Simulation summary

r2SCAN gives a neutral oxygen vacancy defect (Vac_{O}) (site 3 of 6) in Cd3B2O6 (#2) (44-atom cell, from the pure elements) a ΔE_f of 5.15 eV. r2SCAN gives intermetallic La4FeSn (#2) a mean atomic volume of 31.4 Å³ per atom. r2SCAN gives Ca5As3H (P63/mcm) an As 4s electron count per atom (filled states) of 1.8, an As 4s-band center vs. VBM (occupied states) of -10.53 eV, an As 4p electron count per atom (filled states) of 4.9, an As 4p-band center vs. VBM (occupied states) of -2.42 eV, a H 1s electron count per atom (filled states) of 1.6 and a H 1s-band center vs. VBM (occupied states) of -4.42 eV. r2SCAN predicts that C15 LuIr2 has an elastic modulus c11 of 330 GPa, an elastic modulus c12 of 174 GPa and an elastic modulus c44 of 121 GPa. r²SCAN+rVV10 predicts that the magnesium tin telluride Mg3SnTe4 (#13) has a closest Mg–Te contact distance of 2.92 Å and a closest Sn–Te contact distance of 3.10 Å. PBEsol predicts that tiemannite (mercuric selenide) has an incompressibility of 52 GPa. When it is measured, the bulk modulus is 50 GPa. r²SCAN+rVV10 predicts that PuTeCl (P21/m) has an electron effective mass along a direction 8° from [100] of 17 m_0, an electron effective mass along [010] of 26 m_0 and a conduction-band effective mass at 8° from the normal to the (001) plane of 48 m_0. r2SCAN predicts that Y2AuGe (P21/m) has an Y 4d projected DOS at the Fermi level (states/eV per Y atom) of 1.04, an Au 5d projected DOS at the Fermi level (states/eV per Au atom) of 0.067, a Ge 4s projected DOS at the Fermi level (states/eV per Ge atom) of 0.017 and a Ge 4p projected DOS at the Fermi level (states/eV per Ge atom) of 0.17. r2SCAN gives intermetallic ScGaAl (#71) an avg. Bader vol. (Sc) of 12.1 Å^3, an avg. Bader vol. (Ga) of 24.9 Å^3 and an avg. Bader vol. (Al) of 16.3 Å^3. PBEsol+SOC gives the cesium erbium sulfide CsErS2 (#166) a calculated band gap of 0.00 eV. r²SCAN+rVV10 predicts that SrGe2S5 (Fd-3m) has a bulk/shear modulus ratio of 1.91, a longitudinal sound velocity of 4.39 km s⁻¹, a shear-wave speed c_s of 2.44 km s⁻¹, an average acoustic velocity of 2.72 km s⁻¹, a Debye characteristic temperature of 278 K and a minimum lattice contribution to the thermal conductivity of 0.61 W/m-K. spin-polarised G0W0 from HSE06 (with r²SCAN+U's spin-orbit coupling added) gives the aluminum vanadium oxide AlVO3 (#161) (start: HSE06) a HSE06+G0W0 band gap with spin-orbit coupling of 3.59 eV, an exchange splitting of the conduction band minimum from G0W0 on top of HSE06 including spin-orbit coupling of 1.02 eV and an offset of the lowest unoccupied d level above the conduction band edge from HSE06-based G₀W₀ including spin-orbit coupling of 0.00 eV. r2SCAN gives intermetallic NiPd2Cu (#123) an absolute value of eQV_zz/h at the palladium nucleus of 31.6 MHz, a highest Pd NQR frequency of 9.47 MHz, an EFG V_zz (Cu) of -0.58 ×10²¹ V/m², an asymmetry parameter of the electric field gradient at Cu of 0.00, an absolute value of eQV_zz/h at the copper nucleus of 3.09 MHz and a highest Cu NQR frequency of 1.54 MHz. r²SCAN+rVV10 shifted to the HSE06 gap gives TlPaSe3 (R-3) a RI at 589 nm (polarization ⊥ c) of 3.51 and a refractive index n in the crystallographic c direction at λ = 589 nm of 3.31. r²SCAN with HSE06 band edges predicts that IrGa on CdTe(110) (remark: this method failed its lab check) has a Schottky barrier Φ_n of 0.21 eV and a Schottky barrier Φ_p of 1.04 eV. r²SCAN+rVV10 with HSE06 band edges gives H vacancy in C7H10Al3FNO12P3 (P-1) (site 2i at 0.07 0.42 0.41, in equilibrium with the phases into which the crystal would decompose) an energy of formation for net charge 0 with the electron chemical potential at the VBM of 2.45 eV and an energy of formation for net charge -1 with the electron chemical potential at the VBM of 6.73 eV. r2SCAN predicts that Y2ScRu3 (Cmmm) has a closest Sc–Ru contact distance of 2.77 Å and a closest Y–Ru contact distance of 2.85 Å. HSE06+D3 predicts that C30H18 (P21/c) (at 4 GPa) has a distance from carbon to the furthest atom in its first coordination sphere of 1.449 Å and a volume change of -15.88 %. r²SCAN with HSE06 band edges gives substitutional nitrogen on the oxygen site (N_{O}) in cubic perovskite barium tin oxide a zero-phonon line energy E_ZPL for capture of a hole by the defect with charge -1 of 2.30 eV, a relaxation energy for hole capture in charge state -1 of 0.86 eV, a mean phonon energy of the q → q + 1 hole-capture transition with q = -1 of 46 meV, a lower-bound estimate of the Huang–Rhys parameter S for hole trapping in charge state -1 of 18.8, a classical activation barrier to radiationless hole capture at a centre of charge -1 of 0.60 eV and a vertical emission energy for radiative hole capture by the -1 state of 1.44 eV. r²SCAN with spin–orbit coupling predicts that the gallium aluminum antimonide GaAlSb2 (#160) (remark: The undoped crystal's own electrons and holes change the coefficient by 10 μV/K or more up to 10¹⁸ per cm³ at 600 K and up to 10¹⁹ at 900 K, and the second set's often at heavier doping and lower temperature too. Those values hang on the gap, and on giving electrons and holes the same relaxation time. r2SCAN usually makes a gap too narrow. HSE06 gives these bands a gap of 0.81 eV) has an a-axis electrical conductivity per relaxation time σ/τ of the undoped material at room temperature of 5.9e-05 ×10¹⁸ per Ω m s, an a-axis electrical conductivity per relaxation time σ/τ of the undoped material at 600 K of 0.022 ×10¹⁸ per Ω m s, an a-axis electrical conductivity per relaxation time σ/τ of the undoped material at 900 K of 0.21 ×10¹⁸ per Ω m s, an intrinsic c-axis conductivity per unit relaxation time (σ_c/τ) at room temperature of 3.6e-05 ×10¹⁸ per Ω m s, an intrinsic c-axis conductivity per unit relaxation time (σ_c/τ) at T = 600 K of 0.013 ×10¹⁸ per Ω m s and an intrinsic c-axis conductivity per unit relaxation time (σ_c/τ) at T = 900 K of 0.14 ×10¹⁸ per Ω m s. r2SCAN predicts that La2Pd2Pt6Sb (Amm2) has an optical dielectric constant (real part, 633 nm) of -4.4 and an ε″(633 nm) of 20. HSE06 gives the francium yttrium sulfide FrYS2 (#166) a calculated band gap of 3.02 eV. r²SCAN on a learned potential's paths gives vacancy-mediated lanthanum self-diffusion in lanthanum molybdenum oxide La2MoO6 (#14) (ion charge: 3, path: the easiest) an E_mig of 1.43 eV. r²SCAN+rVV10 predicts that a cubic Co2FeSi(110)/cubic HoMg(110) junction has a work of interfacial separation of 3.44 J m-2, a d_min (film–substrate) of 2.69 Å and a work function difference (Co2FeSi minus HoMg) of 1.25 eV. r²SCAN with spin–orbit coupling gives hole carriers in NaSbF6 (sodium hexafluoroantimonate(V)) (#225) (remark: The holes are so heavy that they may hop rather than move in bands, which the calculation assumes) a 600 K Seebeck coefficient when doped to 1e+18 carriers per cubic centimeter of 885 μV/K, a 600 K Seebeck coefficient when doped to 1e+19 carriers per cubic centimeter of 687 μV/K, a 600 K Seebeck coefficient when doped to 1e+20 carriers per cubic centimeter of 488 μV/K and a 600 K Seebeck coefficient when doped to 1e+21 carriers per cubic centimeter of 289 μV/K. r²SCAN+rVV10 shifted to the HSE06 gap predicts that Ba3SiS5 (#62) has a long-wavelength limit of the optical refractive index n_∞ of 2.20, an ε_∞ of 4.85, an optical constant n at 589 nm of 2.29, a static electronic birefringence of 0.032, a birefringence Δn at 589 nm of 0.034 and a V-number of 20. r2SCAN predicts that the manganese nickel copper arsenide Mn4Ni3CuAs4 (#215) has a maximum magnetic moment on an individual atom of 3.86 Bohr magnetons, a μ_0M_s of 1.09 T, a modulus of the electron spin polarization P(E_F) of 92 % and an energetic preference for ferromagnetism over the lowest-lying alternative ordering of 157 meV per magnetic atom. HSE06 predicts that NiV(PO4)2 (#11) has a calculated direct band gap of 3.00 eV. EAM (force field) gives a (100) slab of intermetallic Pt6Ag5 (#12) (14.7 Å film) a surface energy of 1.98 J m-2. HSE06+D3(BJ) gives C22H12N2O2S (P-1) a calculated minimum direct energy gap of 1.545 eV. r2SCAN gives luberoite (Pt5Se4) a CIELAB lightness L* of 78, an a* coordinate in CIELAB color space of -2, a yellowness (b*) of 7 and a chroma (C*_ab) of 7. PBEsol gives intermetallic MnPb2 (#140) (on the lattice of MnSn2) a density of states N(E) averaged over approximately E_F ± 0.4 eV of 0.641 states/eV per atom, a degree of spin polarisation around E_F of -18.98 %, a largest on-site spin moment of 2.357 Bohr magnetons, a magnetocrystalline anisotropy energy (positive for an easy axis) of -0.043 meV per atom, a magnetocrystalline anisotropy energy per unit volume (positive values favor an easy axis) of -0.368 MJ/m³ and an orbital moment of the most magnetic element of 0.060 Bohr magnetons.